Calculated properties

| Formula | Symmetry | Case | Functional | Remark | Result | observed |
|---|---|---|---|---|---|---|
| Bi3Mg | Imm2 | - | r²SCAN+rVV10 | - | reflectivity (450 nm) 66 %; reflectivity (550 nm) 71 %; reflectivity (633 nm) 71 %; reflectivity (650 nm) 70 % | - |
| YVO3 | P63cm | - | r²SCAN+U | - | calculated minimum direct band gap 1.16 eV | YVO3 (orthorhombic perovskite, G-type spin and C-type orbital order, Pnma): band gap = 1.5 eV (single crystal, 10 K, reflectivity with Kramers-Kronig analysis) |
| Dy3PmLi4Se8 | R-3m | - | r2SCAN meta-GGA | - | energy separation between the two highest valence bands 0.05 eV | - |
| Zn3CdO4 | R3m | (11-20) in-plane biaxial strain of -1.6% | HSE06 hybrid DFT | without LO-TO splitting | highest Γ-point phonon frequency 602 cm⁻¹ | - |
| RbBiTe2 | R-3m | - | r²SCAN+rVV10 | - | electron effective mass in the ab plane 0.13 mₑ; m_e* along c 1.4 mₑ | - |
| GeVF4 | Pmn2_1 | - | r²SCAN+U | - | m_e* (DOS) 1.1 mₑ; conduction-band effective DOS at 300 K 2.8e+19 cm⁻³; energy distance to the next-lowest conduction band with the same spin orientation 0.00 eV; E_CBM(opposite spin) − E_CBM 0.22 eV; hole mass 15 mₑ; hole DOS effective mass 9.4 mₑ | - |
| Al3Au5Y2 | Cmc2_1 | - | r2SCAN meta-GGA | - | ΔE_f -0.71 eV per atom | - |
| BaKAsO4 | Pnma | - | HSE06 hybrid DFT | - | calculated minimum direct band gap 6.02 eV | - |